{"formula": "3R-TaSe2", "xc": "r²SCAN+rVV10", "average volume per atom [Å^3/atom]": 22.3, "measured": "TaSe2 (P63/mmc): volume 21.75 Å³/atom (diffraction)"}
{"formula": "ordered Ba0.5Sr0.25Ca0.25", "sg": "Pmmm", "xc": "LDA", "average volume per atom [Å^3/atom]": 47.5}
{"formula": "FePt6Au", "sg": "I4/mmm", "xc": "EAM (force field)", "average volume per atom [Å^3/atom]": 14.7}
{"formula": "Zn2AlO2(AsO4)", "sg": "Pbcm", "xc": "r²SCAN+rVV10", "average volume per atom [Å^3/atom]": 10.4}
{"formula": "BiIn3Te6", "sg": "P21/m", "xc": "r²SCAN+rVV10", "average volume per atom [Å^3/atom]": 36.6}
{"formula": "Ag2PdHg2Cl8", "sg": "C2/m", "xc": "r²SCAN+rVV10", "average volume per atom [Å^3/atom]": 25.0}
{"formula": "Sr6Ga7O16", "sg": "I-43d", "xc": "r²SCAN", "average volume per atom [Å^3/atom]": 17.5}
{"formula": "Lu0.125Bi0.875VO4", "sg": "I41/amd", "case": "random alloy", "xc": "r²SCAN", "average volume per atom [Å^3/atom]": 14.1}
{"formula": "SrV2PdSe8", "sg": "P-3", "xc": "HSE", "average volume per atom [Å^3/atom]": 24.8}
{"formula": "YAl3N4", "sg": "R3m", "xc": "r²SCAN", "average volume per atom [Å^3/atom]": 12.2}
{"formula": "Ba2Cu3ZnF14", "sg": "C2/c", "xc": "r²SCAN", "average volume per atom [Å^3/atom]": 12.7}
{"formula": "Sc3Ga", "sg": "Pm-3m", "xc": "vdW-DF-cx", "average volume per atom [Å^3/atom]": 20.4}
{"formula": "NbRu2", "sg": "P-6m2", "xc": "r²SCAN", "average volume per atom [Å^3/atom]": 14.9}
{"formula": "UCoB4", "sg": "Pbam", "xc": "r²SCAN", "average volume per atom [Å^3/atom]": 9.6}
{"formula": "LaAu3Zn", "sg": "Pnma", "xc": "r²SCAN", "average volume per atom [Å^3/atom]": 20.9}
{"formula": "Cs2WS4", "sg": "Pnma", "xc": "r²SCAN+rVV10", "average volume per atom [Å^3/atom]": 32.9, "measured": "volume 33.20 Å³/atom (170 K, diffraction)"}
{"formula": "ordered RbGaSi0.5Ge0.5", "sg": "Amm2", "xc": "PET-MAD-S 1.6 (machine-learned potential)", "average volume per atom [Å^3/atom]": 29.3}
{"formula": "YAgSeS", "sg": "P3m1", "xc": "GGA-PBEsol", "average volume per atom [Å^3/atom]": 23.7}
{"formula": "ordered Sc0.75In0.25N", "sg": "C2/c", "xc": "GGA-PBEsol", "average volume per atom [Å^3/atom]": 11.5}
{"formula": "CaRhCuGe2", "sg": "I-4m2", "xc": "r²SCAN", "average volume per atom [Å^3/atom]": 17.6}
{"formula": "Magnéli phase V4O7", "xc": "r²SCAN+U", "average volume per atom [Å^3/atom]": 10.2, "measured": "volume 9.82 Å³/atom (diffraction)"}
{"formula": "Y6CSe3S2", "sg": "C2/m", "xc": "r²SCAN", "average volume per atom [Å^3/atom]": 21.8}
{"formula": "Be3CdZn3S7", "sg": "R3m", "xc": "r²SCAN", "average volume per atom [Å^3/atom]": 18.1}
{"formula": "Bi7RuSb24S48", "sg": "Cm", "xc": "r²SCAN+rVV10", "average volume per atom [Å^3/atom]": 24.8}
{"formula": "ordered YZn2Al0.5Ga1.5", "sg": "C222", "xc": "GGA-PBEsol", "average volume per atom [Å^3/atom]": 17.6}
{"formula": "Sc3Hf6Ir6PdPt2Bi3Sb6", "sg": "Imm2", "xc": "r²SCAN", "average volume per atom [Å^3/atom]": 21.4}
{"formula": "Cs2NaSbF6", "sg": "R-3m", "xc": "r²SCAN", "average volume per atom [Å^3/atom]": 19.6}
{"formula": "SrSnTa2O8", "sg": "C2/c", "case": "no spin", "xc": "r²SCAN+rVV10", "average volume per atom [Å^3/atom]": 12.6}
{"formula": "Ba4Co", "sg": "Fdd2", "xc": "r²SCAN", "average volume per atom [Å^3/atom]": 50.2}
{"formula": "ordered Sc0.25In0.25Al0.5N", "sg": "C2/m", "case": "at 4 GPa", "xc": "PET-OMat-S (machine-learned potential)", "average volume per atom [Å^3/atom]": 10.1}
{"formula": "ordered CoAlSn0.5Si0.5", "sg": "Imma", "xc": "HISS", "average volume per atom [Å^3/atom]": 14.8}
{"formula": "YScPd4Zn2", "sg": "R-3m", "xc": "r²SCAN", "average volume per atom [Å^3/atom]": 17.0}